DFT results

Compound & Symmetry & Case & Theory & Result & experiment \\
\hline
GeSbAsTe & R3m & - & vdW-DF3-opt2 & theoretical density 6.10 g/cm³; DOS at the Fermi level 0.057 per eV per atom & - \\
lanthanum manganese oxide (LaMn7O12) & Im-3 & u: 10.0, double counting: following, kelvin: 600 & PBEsol+DMFT at 600 K with U = 10 eV & share of the density of states projected onto magnetic ions at the poorer gap edge in dynamical mean-field theory (0 if there is no gap or a wide band sets it) 0.0 % & - \\
HfZr3CN3 & Pm-3m & - & DFT-r2SCAN & formation energy from the elements -1.7 eV atom⁻¹ & - \\
La5OsS3Cl & R3m & - & DFT-r2SCAN & B_0 55 GPa & - \\
ScSn5 & Cmcm & wavelength: 633, thickness: 10 & DFT-PBEsol & lowest principal plasma energy 4.25 eV; ratio of the second-largest to the largest principal plasma energy 0.95; reflectance R at λ = 633 nm 78 %; plasmonic figure of merit −ε′/ε″ at 633 nm 1.06; lightness L* 90; colour coordinate a* 1 & - \\
BiAsO3 & P4_1 & - & DFT-PBEsol & atomic volume 14 Å^3/atom & - \\
In & Fm-3m & - & DFT-PBEsol & atomic volume 26 Å^3/atom & In (I4/mmm): volume 26.14 Å³/atom (diffraction) \\
hexagonal lanthanum oxysulfide & - & +0.8% biaxial strain in the (0001) plane & LAK & electron effective mass m* 1.00 m0 & - \\
Ni3TeO6 & Pc & - & DFT-r2SCAN & atomic volume 10 Å^3/atom & Ni3TeO6 (R3): volume 10.37 Å³/atom (292 K, diffraction) \\
beryllium mercury zinc telluride (BeHgZnTe3) & P3m1 & - & DFT-r2SCAN & atomic volume 29 Å^3/atom & - \\
Na2SnTeO6 & P2_1/c & - & DFT-r2SCAN & theoretical density 5.65 g/cm³; formation energy ΔE_cp relative to the most competing phases 10 meV/atom; cohesive energy of the solid 4.11 eV atom⁻¹ & - \\
potassium cobalt chromium oxide (KCo3CrO8) & Cm & - & DFT-r2SCAN & net magnetic moment μ 0.0 μB/atom & - \\
LuF3 (lutetium fluoride) & P-3m1 & at 12 GPa & DFT-PBEsol & low-frequency dielectric constant 9 & LuF3 (Pnma) at ambient pressure: static permittivity 9.093 (along a, 295 K, polarized infrared reflectance) \\
calcium carbide (CaC6) & Pm-3m & - & DFT-r2SCAN & density of states within about 0.2 eV of the Fermi energy 0.475 states/eV per atom & - \\
hafnium zirconium sulfide (Hf3ZrS8) & P2/m & 2D form, 1 layer & PBE+D3(BJ) & cleavage energy E_cl 0.4 J m-2 & - \\
Li3V7O10 & P1 & - & r²SCAN+U & formation energy from the elements -2.3 eV atom⁻¹ & - \\